Laboratory data

CsHo2Ag3Te5 (Cmcm, 44 atoms per cell, 293 K, diffraction) by measurement -> volume of the conventional unit cell 1360 Å³